| formula | space group | method | result | measured |
|---|---|---|---|---|
| alpha-quartz silicon dioxide | - | hybrid DFT (HSE06) | theoretical min. direct gap 8.08 eV | SiO2 (P42/mnm): optical gap = 8.75 eV (single crystal, 290 K, optical absorption threshold) |
| yttrium nickel iridium germanide Y₂Ni₄IrGe₃ | P4̄m2 | DFT (r2SCAN) | orbital-resolved DOS at EF for Y 4d (eV⁻¹ per Y atom) 0.58; orbital-resolved DOS at EF for Ni 3d (eV⁻¹ per Ni atom) 0.88; orbital-resolved DOS at EF for Ir 5d (eV⁻¹ per Ir atom) 1.41; orbital-resolved DOS at EF for Ge 4s (eV⁻¹ per Ge atom) 0.057; orbital-resolved DOS at EF for Ge 4p (eV⁻¹ per Ge atom) 0.41 | - |